| compound | symmetry | system | measured | theory | remark | result |
|---|---|---|---|---|---|---|
| orthorhombic Ca2SrTe3 | Immm | point defect F(Te), Wyckoff position 4j (0.5, 0, 0.17), chemical potential limit giving the lowest defect formation energy | - | r2SCAN+rVV10 with HSE06 band edges | further charges may be stable | energy of defect formation with the Fermi level at the gap centre 0.45 eV |
| monoclinic GeSe3Sr | C2/m | - | - | r2SCAN+rVV10 | - | conduction-band density-of-states effective mass 0.34 m0; conduction band effective density of states Nc at 300 K 4.9e+18 per cm³; energy separation to the next conduction band 0.07 eV; hole effective mass mp* 0.84 m0; density-of-states mass md* for holes 0.83 m0; effective density of states in the valence band at 300 K 1.9e+19 per cm³ |
| LiEu2Al(CN2)4 | C2/c | - | - | r²SCAN | - | Al quadrupolar coupling magnitude 2.11 MHz; highest pure quadrupole resonance frequency of aluminum 0.588 MHz |
| rhombohedral AuSb2Te | R-3m | - | - | r2SCAN+rVV10 | - | elastic modulus c11 99.9 GPa; elastic modulus c12 46.6 GPa; elastic modulus c13 70.4 GPa; elastic modulus c33 97.0 GPa; elastic modulus c44 34.8 GPa; elastic modulus c14 20.3 GPa |
| tetragonal Al4CaRhSi2 | P4/mmm | - | - | r²SCAN | - | D_calc 3.589 g/cm³; average nearest-neighbor distance ⟨dNN⟩ 2.543 Å; cell parameter a 4.121 Å; unit-cell parameter c 8.369 Å; ⟨d⟩ from the Ca site to its 16 NNs 3.300 Å |
| B2 FeSi | - | -2% (111) biaxial strain | - | MS0 | - | DOS within ~0.2 eV of EF 0.093 states/eV per atom; strain energy 11.08 meV/atom; ⟨σ∥⟩ (tension positive) -9.545 GPa |
| L12 CrNi3 | - | - | - | vdW-DF2 | - | magnetic moment per atom 0.55 Bohr magnetons per atom |
| trigonal S3Se5Sn3W | P3m1 | - | - | r2SCAN+rVV10 | - | lowest Γ-point phonon frequency excluding acoustic modes (imaginary reported as negative) 15.71 cm⁻¹ |
| orthorhombic BeHg2Te3 | Cmc2_1 | - | - | HSE06 with spin–orbit coupling | - | Seebeck coefficient along a at zero doping and T = 600 K -400 μV K⁻¹; Seebeck coefficient along a at zero doping and T = 900 K -310 μV K⁻¹; intrinsic Seebeck coefficient along the b axis at 600 K -516 μV K⁻¹; intrinsic Seebeck coefficient along the b axis at 900 K -369 μV K⁻¹; intrinsic Scc(600 K) -643 μV K⁻¹; intrinsic Scc(900 K) -380 μV K⁻¹ |
| orthorhombic Ga2GeMgN4 | Pmn2_1 | temperature: 300 | - | Boltzmann equation in the hybrid HSE06 | - | mean phonon thermal conductivity at 300 K from Boltzmann transport with the HSE06 hybrid functional 95.55 W/(m K); lowest principal lattice thermal conductivity κ_lat at T = 300 K with the HSE06 hybrid functional 93.3 W/(m K); lattice thermal conductivity anisotropy ratio κ_max/κ_min at 300 K (BTE, HSE06) 1.04; mean relative phonon linewidth at 300 K (BTE, HSE06) 0.42 %; fractional contribution of the wave-like channel to κph at T = 300 K (BTE, HSE06 force constants) 0.17 % |
| tetragonal Cl2FFeK | P4/mmm | - | - | r2SCAN+U | - | magnetic moment per atom 0.00 Bohr magnetons per atom |
| (100) tetragonal AuGa4Ni surface | P4/mmm | spin polarisation off | - | r²SCAN | - | vacuum work function 4.55 eV |
| cubic NRhV3 | Pm-3m | - | - | r²SCAN | - | number of electrons in occupied 3d states per V atom 3.8; centroid of the occupied V 3d PDOS (EF = 0) -2.14 eV; number of electrons in occupied 4d states per Rh atom 8.3; centroid of the occupied Rh 4d PDOS (EF = 0) -2.90 eV; number of electrons in occupied 2p states per N atom 4.1; centroid of the occupied N 2p PDOS (EF = 0) -6.38 eV |
| orthorhombic Fe4NiPt | Cmmm | - | - | PBEsol | - | lowest Γ-point phonon frequency excluding acoustic modes (imaginary reported as negative) 113.0 cm⁻¹ |
| CsRbRhF6 | P3m1 | - | - | r²SCAN | - | calculated minimum direct band gap 0.56 eV |
| rhombohedral LaNi2Si | R-3m | - | - | r²SCAN | - | % change in a per 1% change in cell volume 0.30; percentage lattice strain Δc/c at 1% volume dilatation 0.41 |
| rhombohedral AsAuSr2 | R3m | - | - | SCAN0 | - | calculated smallest valence-to-conduction band gap at the same k-point 1.621 eV |
| orthorhombic AuIr2Zn4 | Cmmm | Mössbauer signal from 193Ir nuclei | - | r²SCAN | - | iridium isomer shift referenced to metallic iridium -0.92 mm/s |
| Li2Cu2ZrS4 | C2/m | - | - | r²SCAN | - | conduction-band density-of-states effective mass 0.69 m0; conduction band effective density of states Nc at 300 K 1.4e+19 per cm³; energy separation to the next conduction band 1.57 eV; hole effective mass mp* 0.94 m0; density-of-states mass md* for holes 1.8 m0; effective density of states in the valence band at 300 K 5.9e+19 per cm³ |
| monoclinic IO8P2Pu | C2/m | - | - | r²SCAN | - | energy offset ΔE to the next same-spin valence band 0.02 eV |
| cubic AlH6KRb2 | Fm-3m | - | - | r²SCAN | - | E(VB) − E(VB−1) 0.00 eV |
| Fm-3m Ag(100) on P-3m1 ThCu2P2(0001) | - | - | - | r2SCAN+rVV10 with HSE06 band edges | this method failed a lab check: a barrier's change between two metals on one substrate | electron injection barrier -0.05 eV; hole injection barrier 0.40 eV |
| rhombohedral Al2As2In3Sb3 | R3m | -2% (0001) biaxial strain | - | PBEsol | - | strain energy 7.812 meV/atom; ⟨σ∥⟩ (tension positive) -2.150 GPa |
| MgNi2AsO6 | P1 | at 600 K | - | r2SCAN+U | - | median mean free path of heat-carrying phonons 24 nm; median phonon group velocity (heat-carrying modes) 4.1 km s⁻¹; median lifetime of heat-carrying phonons 5.0 ps |
| cubic Al4TaZr | F-43m | - | - | PBEsol | - | orientationally averaged unscreened plasma frequency 4.105 eV; mean ρ0 × λ over crystal directions 16.28 10⁻¹⁶ Ω m²; polycrystalline Poisson's ratio ν (Hill average) 0.219; aggregate compressional wave velocity VP 6.387 km s⁻¹; polycrystalline transverse sound velocity 3.830 km s⁻¹; Debye characteristic temperature from elastic data 497.3 K |
| monoclinic Lu2O5Ti | C2/c | free holes | - | r2SCAN with spin–orbit coupling | - | S (600 K, doping 1e+18 cm⁻³) 811 μV K⁻¹; S (600 K, doping 1e+19 cm⁻³) 612 μV K⁻¹; S (600 K, doping 1e+20 cm⁻³) 415 μV K⁻¹; S (600 K, doping 1e+21 cm⁻³) 225 μV K⁻¹ |
| Rb2LaScS4 | P2/m | - | - | r2SCAN+rVV10 shifted to the HSE06 gap | - | refractive index at 589 nm normal to the ab plane 2.22; refractive index along the b axis at 589 nm 2.37; a-axis refractive index at 589 nm 2.38 |
| Y6Pt5Ag | Immm | - | - | r²SCAN | - | number of electrons in occupied 4d states per Y atom 2.1; centroid of the occupied Y 4d PDOS (EF = 0) -2.89 eV; number of electrons in occupied 5d states per Pt atom 9.0; centroid of the occupied Pt 5d PDOS (EF = 0) -3.49 eV; number of electrons in occupied 4d states per Ag atom 9.7; centroid of the occupied Ag 4d PDOS (EF = 0) -5.52 eV |
| tetragonal GaNb4Ni | P4/mcc | - | - | r²SCAN | - | real part of the dielectric constant at a wavelength of 633 nm -2.5; dielectric loss factor ε″ at 633 nm wavelength 30 |
| tetragonal NV2 | P4_2/mnm | - | - | mBEEF | - | DOS within ~0.2 eV of EF 0.865 states/eV per atom |
| cubic H4MgNiSr | P2_13 | conduction-band electrons | - | r2SCAN with spin–orbit coupling | - | (S²σ/τ)_max at T = 300 K 34 ×10¹⁰ W/(m K² s); (S²σ/τ)_max at T = 600 K 53 ×10¹⁰ W/(m K² s); (S²σ/τ)_max at T = 900 K 59 ×10¹⁰ W/(m K² s) |
| tetradymite-type Sb2SeTe2 | R-3m | - | a = 4.178, c = 29.896 Å (rhombohedral tetradymite, 300 K, hexagonal setting, powder XRD) | HSE06+D3 | - | cell parameter a 4.175 Å; unit-cell parameter c 30.15 Å; D_calc 6.322 g/cm³; average nearest-neighbor distance ⟨dNN⟩ 2.967 Å; shortest Se–neighbor distance in the first coordination shell 2.993 Å; longest Se bond length in the first coordination shell 2.993 Å |